| formula | space group | case | method | remark | result | experimental value |
|---|---|---|---|---|---|---|
| Al2Pt2Lu | P4/nmm | - | PBEsol | - | enthalpy of formation -1.1 eV per atom | - |
| InNb2Ti3 | P4/mmm | - | r2SCAN | The state that began with all its spins parallel has lost its moments, and lies 37 meV per spin above this order in r2SCAN, which is far less than parallel spins do in the model. So its spins don't follow the model, and none of these values can be relied on | antiferromagnetic-to-paramagnetic transition temperature 644 K; mean-field critical temperature 917 K; Curie-Weiss temperature θCW -328 K; magnon bandwidth 415 meV; speed of the fastest magnons 89 km/s | - |
| V3Cu5TlO13 | P-1 | - | r2SCAN+U | - | thallium 6s occupation number per atom 1.8; band center ε_6s − E_VBM of occupied Tl states -2.23 eV; thallium 6p occupation number per atom 0.5; band center ε_6p − E_VBM of occupied Tl states -3.18 eV; copper 3d occupation number per atom 9.2; band center ε_3d − E_VBM of occupied Cu states -3.41 eV | - |
| Zr3MgN | Pmmm | - | r2SCAN | - | zirconium 4d density of states at the Fermi energy per eV per zirconium atom 0.65; nitrogen 2p density of states at the Fermi energy per eV per nitrogen atom 0.074 | - |
| Sn3IrMg3 | P6_3/mmc | - | r2SCAN | - | bare plasma frequency ωpl 3.68 eV; RMS Fermi velocity 6.92 ×10⁵ m/s; ρλ 26.8 ×10⁻¹⁶ Ω m²; ħω_p,min 3.09 eV; ωp,max 4.64 eV; electrical resistivity times electron mean free path (ρ·λ) for transport along the best axis 18.1 ×10⁻¹⁶ Ω m² | - |
| Ca3Au8Sn | R3m | - | r2SCAN | - | calcium 3d density of states at the Fermi energy per eV per calcium atom 0.22; gold 5d density of states at the Fermi energy per eV per gold atom 0.067; tin 5s density of states at the Fermi energy per eV per tin atom 0.073; tin 5p density of states at the Fermi energy per eV per tin atom 0.52 | - |
| Ni2BiF9 | P321 | - | r2SCAN | doubtful | N(E) within ~0.4 eV of EF 0.191 states/eV per atom | - |
| MoZrTi2Se3S5 | Cm | - | rVV10 | - | N(E) within ~0.4 eV of EF 0.443 states/eV per atom; spin polarisation in the vicinity of the Fermi level 28.90 %; highest spin moment of any atom 1.112 Bohr magnetons; mixing energy relative to Ti2ZrMoSe8 and Ti2ZrMoS8 in the C2/m structure -0.122 meV per atom | - |
| pyrochlore thulium titanate | - | point defect Al_Ti | HSE06 | further charges may be stable; 4f levels left out | (2+/−) transition level above the valence band 1.04 eV; (2+/−) transition level below the conduction band 3.37 eV | - |
| CuSe3Br | Pmna | - | vdW-DF-cx | - | modulus of elasticity in shear (isotropic) 14.2 GPa; isotropic Young's modulus 35.8 GPa; isotropic Poisson's ratio 0.257; single-crystal elastic constant C11 74.7 GPa; single-crystal elastic constant C12 11.8 GPa; single-crystal elastic constant C13 24.8 GPa | - |
| ordered In0.6Al0.4Sb(100) | I-4m2 | 9.0 Å film | HSE06 | - | computed lowest direct bandgap 1.361 eV | - |
| C8H10 | Pbca | -4.5% biaxial strain in the (100) plane | r2SCAN+D3(BJ) | doubtful: two programs disagree under rVV10 | volume 9 Å³/atom | unstrained C8H10 (Pbca): volume = 9.77 Å³/atom (150 K, diffraction) |